Calculations on SrPd12Si6 (R-3m) with DFT-r2SCAN yield an electric field gradient V$_{zz}$ at Sr of -3.46 ×10²¹ V/m², a (V$_{xx}$ − V$_{yy}$)/V$_{zz}$ at the Sr site of 0.00, an abs(C$_{Q}$) for Sr of 25.5 MHz, a highest NQR transition frequency for Sr of 4.25 MHz, an electric field gradient V$_{zz}$ at Si of 2.20 ×10²¹ V/m² and a (V$_{xx}$ − V$_{yy}$)/V$_{zz}$ at the Si site of 0.61.
Calculations on C$_{14}$H$_{9}$ClN$_{2}$O$_{2}$ (#4) with r2SCAN+rVV10 yield an electric field gradient V$_{zz}$ at Cl of 34.9 ×10²¹ V/m², a (V$_{xx}$ − V$_{yy}$)/V$_{zz}$ at the Cl site of 0.13, an abs(C$_{Q}$) for Cl of 68.9 MHz and a highest NQR transition frequency for Cl of 34.5 MHz.
Calculations on dolomite-type BaB$_{2}$SnO$_{6}$ (-0.5% equibiaxial strain in (0001)) with HSE06+BSE yield a ground-state direct-exciton binding energy of 0.949 eV and a BSE refractive index at 589 nm of 1.847.
Calculations on Pbca PdS2(001) on Fm-3m MnSe(100) with r2SCAN+rVV10 with HSE06 band edges yield a valence band offset (PdS$_{2}$ relative to MnSe) of -0.50 eV and a conduction band offset (PdS$_{2}$ relative to MnSe) of -1.79 eV.
With PET-OMAD-S (machine-learned potential), we obtain for Mg$_{3}$IrCu(100) (#63) (8.9-Å-thick slab) an E$_{surf}$ of 1.0 J/m^2.
Calculations on LaPdAl$_{11}$ (#12) with DFT-r2SCAN yield a calculated energy gap of 0.0 eV.
With r2SCAN+U+rVV10, we obtain for BiCo2GaO5 (Aem2) a magnetic moment of 0.0 μB per atom.
Calculations on Ag$_{4}$ZnS$_{3}$ (#29) with DFT-r2SCAN yield a ρ$_{calc}$ of 6.11 g/cm^3, a formation energy with respect to competing phases of 14 meV/atom and a cohesive energy per atom of 3.05 eV atom⁻¹.
Calculations on Na$_{3}$Eu$_{3}$Bi$_{2}$Sb (#189) with r2SCAN+rVV10 yield an abs(C$_{Q}$) for Eu of 186 MHz, a highest NQR transition frequency for Eu of 55.6 MHz, an electric field gradient V$_{zz}$ at Bi of -2.78 ×10²¹ V/m², a (V$_{xx}$ − V$_{yy}$)/V$_{zz}$ at the Bi site of 0.00, an abs(C$_{Q}$) for Bi of 28.3 MHz and a highest NQR transition frequency for Bi of 4.72 MHz.
With r2SCAN and r2SCAN+rVV10, we obtain for AgBi5S8 (F-43m) a maximum Pockels coefficient r$_{max}$ of 2.93 pm/V, a maximum n³r of 85.5 pm/V, a maximum electro-optic figure of merit n³r/ε (ε along the field) of 3.37 pm/V and a refractive index (RI) of 3.079.
Calculations on pyrite-type MgO$_{2}$ with DFT-PBEsol (remark: without LO-TO splitting) yield a highest phonon wavenumber at q = 0 (without LO–TO splitting) of 903 cm⁻¹.
Calculations on substitutional Mg on the Al site in ordered In$_{0.2}$Al$_{0.8}$Sb (#44) (Wyckoff position 4d (0, 0.2, 0.0)) with r2SCAN+rVV10 with HSE06 band edges yield a (0/1−) thermodynamic transition level above the valence band edge of 0.03 eV and a (0/1−) thermodynamic transition level below the conduction band edge of 1.57 eV.
Calculations on AgTlGeF$_{6}$ (#216) (lattice fixed to that of NaTlGeF$_{6}$) with DFT-PBEsol yield a calculated energy gap of 2.7 eV.
Calculations on U(P$_{2}$S$_{6}$)$_{2}$ (#88) with r2SCAN+rVV10 yield an average Bader volume of U of 19.0 Å3, an average Bader volume of P of 10.3 Å3 and an average Bader volume of S of 28.9 Å3.
Calculations on amorphous B39Si37Ge24 oxide with r2SCAN+rVV10 (remark: a learned potential made the glass) yield a volumetric mass density of 2.542 g/cm^3, an E of 43.066 GPa, an average cation coordination number of 3.609, a bond length averaged over all bonds of 1.573 angstrom and a formation energy E$_{f}$ of -2.490 eV atom⁻¹.
With DFT-HSE06, we obtain for substitutional Au on the Ge site in Ge$_{2}$As$_{2}$Te$_{5}$ (#164) (on 1 of 8 sublattice sites) (remark: doubtful: it includes the strain energy of another functional's geometry) a substitution energy E$_{sub}$ of 0.4 eV.
With DD-r2SCANH, we obtain for InTeO$_{3}$H (#2) an energy at which optical absorption first reaches 10 per micrometre of 4.840 eV, a reflectivity R(λ = 589 nm) of 11.31 %, an index of refraction n for 589 nm light of 2.014, an optical constant k at λ = 589 nm of 0.000, an index of refraction n for 193 nm light of 2.430 and an optical constant k at λ = 193 nm of 0.820.
With r2SCAN with HSE06 band edges, we obtain for Ge on N's site in Sr7GeN6 (Pbcn) (site 8d at 0.04 0.4 0.36) (remark: further charges may be stable) a zero-phonon transition energy for hole capture by the q = -1 defect of 1.50 eV, a reorganization energy for hole capture by the q = -1 defect of 0.36 eV, an average vibrational quantum for hole capture by a center of charge -1 of 45 meV, a lower bound on the Huang–Rhys factor S for hole capture in charge state -1 of 8.1 and an E$_{em}$ (radiative h⁺ capture, initial charge -1) of 1.14 eV.
Calculations on rock salt ZrN with rVV10 yield a formation enthalpy of -1.8 eV atom⁻¹. Experimentally, it has a formation enthalpy of -372 kJ/mol, or -1.928 eV/atom (298 K).
With HSE06+BSE, we obtain for Ba$_{2}$CaSiO$_{5}$ (#111) a BSE refractive index at 589 nm of 1.900.
Calculations on 4H-ZnS(10$\bar{1}$0) (terminated by ZnS over Zn$_{2}$S$_{2}$, from the bulk band edges) with DFT-r2SCAN yield a surface EA of 3.6 eV. Experimentally, ZnS (phase not stated) has a surface electron affinity of 3.9 eV (300 K).
Calculations on SrTiO$_{3}$ (100) [Pm$\bar{3}$m] covered by SrSe (100) [Fm$\bar{3}$m] with r2SCAN+rVV10 with HSE06 band edges yield a valence band offset (SrSe relative to SrTiO$_{3}$) of 2.19 eV and a conduction band offset (SrSe relative to SrTiO$_{3}$) of 1.79 eV.
With DFT-r2SCAN, we obtain for RbSc(SeO$_{4}$)$_{2}$ (#147) a formation enthalpy of -1.7 eV atom⁻¹.
Calculations on Cu4HfTe4 (I-42m) with DFT-PBEsol yield a lowest zone-center optical phonon frequency (negative if imaginary) of 60.67 cm⁻¹.
With r2SCAN+rVV10, we obtain for the (100) surface of CuTaF6 (P42/mcm) (remark: perhaps lowered by a distortion) an E$_{surf}$ of 0.3 J/m^2.
Calculations on Cs₃UF₇ (Cm) with r2SCAN+U yield a splitting between the top valence band and the next same-spin band of 0.09 eV.
Calculations on AlTi$_{3}$S$_{6}$ (#2) with DFT-r2SCAN yield a calculated E$_{g}$ (direct) of 0.18 eV.
With r2SCAN+rVV10 with HSE06 band edges, we obtain for N on Te's site in Cu2HgSnTe4 (I-42m) (in the growth that favours it most) an E$_{f}$(q = 0, E$_{F}$ = E$_{VBM}$) of 3.37 eV and an E$_{f}$(q = -1, E$_{F}$ = E$_{VBM}$) of 3.39 eV.
Calculations on Li$_{4}$WO$_{5}$ (#2) with DFT-HSE06 yield a calculated E$_{g}$ (direct) of 5.11 eV and a calculated electronic band gap E$_{g}$ with SOC included of 5.02 eV. As measured, it has an optical gap of 4.12 eV (powder, absorption onset in UV-Vis diffuse reflectance) and a band gap of 4.12 eV (powder, UV-Vis diffuse reflectance).
Calculations on Ta$_{2}$AlCo$_{5}$ (#21) with PET-OMat-S (machine-learned potential) yield a volume of 13 A^3/atom.
Calculations on the Ag self-interstitial in AgZnPO$_{4}$ (#14) (growth conditions most conducive to defect formation) with r2SCAN with HSE06 band edges yield an E$_{form}$ (E$_{F}$ at midgap) of 0.67 eV.
With DFT-r2SCAN, we obtain for Be$_{4}$SiC$_{3}$(101) (#119) (remark: may be polar) an E$_{surf}$ of 2.5 J/m^2.